Calculated properties

formula  space group  case  observed  functional  remark  average volume per atom [Å³/atom]
C2H8FN4O4P  Cc  uniaxial [001] strain of -0.5%  unstrained C2H8FN4O4P (Cc): volume 9.40 Å³/atom (120 K, diffraction)  rVV10  -  9.3
Ba2SrO3  Cmcm  external pressure of 3 GPa  -  rigid-ion Morse (force field)  -  18.7
CaZnPb  P63mc  at 0.5 GPa  -  DFT (r2SCAN)  -  24.5
RbCaSbI6  P312  -  -  DFT (LDA)  doubtful: it relaxed to a cell whose proportions differ from the given one's by over 8%  42.8
MnTeO4  Cmmm  -  -  r²SCAN+U  -  11.9
CsNaHg2F8  P-1  -  -  DFT (r2SCAN)  -  17.7
Li2SiSe3  Cc  -  -  LC-ωPBE  -  22.3
SrPdS2  I4_1/amd  -  -  r²SCAN+rVV10  -  21.0
Re2O7  P2_12_12_1  -  volume 14.38 Å³/atom (diffraction)  revPBE  it relaxed far from the starting structure  20.9
YB6  Pm-3m  +1% equibiaxial strain in (110)  -  DFT (r2SCAN)  -  9.9
RbNa2AgSO  Pmn2_1  -  -  DFT (LDA)  -  22.5
CdH4  P1  -  -  r²SCAN+rVV10  -  13.0
Sr4GeAs4  P42/nmc  -  -  r²SCAN+rVV10  -  29.0
Pt19Ge12  C2  -  -  DFT (r2SCAN)  -  16.6
Cd7S5Se2  R3m  -  -  DFT (r2SCAN)  -  26.3
(HNO3)(XeF2)  Pnma  -  -  r²SCAN+D4  -  14.5
C18H12N2O2  P-1  -  volume 9.83 Å³/atom (diffraction)  rVV10  -  9.4
Sr2Cu3Ge5  Ibam  -  -  DFT (r2SCAN)  -  19.0
Th3Au4  R-3  -  -  DFT (r2SCAN)  -  24.7
K2PdSe10  Pbam  -  -  vdW-DF-cx  -  28.2
Sr2CuHfSe5  Cmc2_1  -  -  r²SCAN+rVV10  -  24.6
In7P4As3  R3m  -  -  DFT (r2SCAN)  -  26.9
Tl3PaU2Te6  C2/m  -  -  r²SCAN+rVV10  -  34.7
C4H4N2  P2_1/c  -  volume 10.59 Å³/atom (305 K, diffraction)  r²SCAN+rVV10  -  9.5